DFT results

At the r²SCAN+SOC level, mobile holes (h⁺) in cubic CaO₄Rh₂ [Fd-3m, no. 227] (remark: The undoped crystal's own electrons and holes change the coefficient by 10 μV/K or more up to 10¹⁸ per cm³ at 900 K, and the second set's often at heavier doping and lower temperature too. Those values hang on the gap, and on giving electrons and holes the same relaxation time. r2SCAN usually makes a gap too narrow. HSE06 gives these bands a gap of 3.12 eV) shows a Seebeck coefficient at 300 K (doping 1e+18 per cm³) of 733 μV/K, a Seebeck coefficient at 300 K (doping 1e+19 per cm³) of 535 μV/K, a Seebeck coefficient at 300 K (doping 1e+20 per cm³) of 338 μV/K and a Seebeck coefficient at 300 K (doping 1e+21 per cm³) of 151 μV/K.
According to MS0, trigonal Al₂LaO₆Ti [P-3m1, no. 164] (on the lattice of LaLuAl2O6) has a net magnetic moment of 0.10 μB per atom.
At the hybrid DFT (HSE06) level, tetragonal GdO₈P₂Tb [I-4m2, no. 119] (remark: 4f levels left out) shows a calculated least direct gap of 7.82 eV and a calculated band gap with spin-orbit coupling of 7.46 eV.
According to DFT (r2SCAN), monoclinic CaLaO₄ [Cm, no. 8] has a formation energy of -2.54 eV per atom.
At the DFT (r2SCAN) level, orthorhombic MoPtRhV [Pmmm, no. 47] shows an elastic constant (C11) of 392 GPa, an elastic constant (C12) of 248 GPa, an elastic constant (C13) of 185 GPa, an elastic constant (C22) of 400 GPa, an elastic constant (C23) of 185 GPa and an elastic constant (C33) of 468 GPa.
At the DFT (r2SCAN) level, orthorhombic SrO₂ (strontium peroxide) [Cmmm, no. 65] shows a calculated band gap of 3.28 eV.
At the r²SCAN's bands fitted to HSE06's (with spin-orbit coupling) level, monoclinic Ag₂SiTe₄Zn [Pc, no. 7] (temperature: 600, bands: hse06, carriers: electrons, doping: 19) shows a band gap of the bands used, in HSE06 with spin-orbit coupling of 1.43 eV.
At the DFT (r2SCAN) level, tetragonal InLa₂Rh₅Si₂ [P4/mbm, no. 127] shows a formation energy of -0.89 eV per atom.
At the r²SCAN+rVV10 level, niningerite (magnesium sulphide) shows a net magnetic moment of 0.00 μB per atom.
At the r²SCAN+U shifted to the HSE06 gap level, tetragonal CrF₆Nb [I4/mmm, no. 139] shows a refractive index at long wavelengths of 1.50, an electronic permittivity of 2.26, a refractive index at 589 nm of 1.53, a birefringence at long wavelengths of 0.036, a birefringence at 589 nm of 0.040 and an onset of direct absorption at 1 per μm of 3.97 eV.
According to MACE-MPA-0 (machine-learned potential), cubic Ag (elemental silver) [Im-3m, no. 229] has a volume of 18.3 Å³ per atom. As measured, Ag (Fm-3m) has a volume of 17.05 Å³/atom (293 K, diffraction).
According to DFT (PBEsol), AgVS2 [R3m] (on the lattice of NaVS2) has a net magnetic moment of 0.50 μB per atom.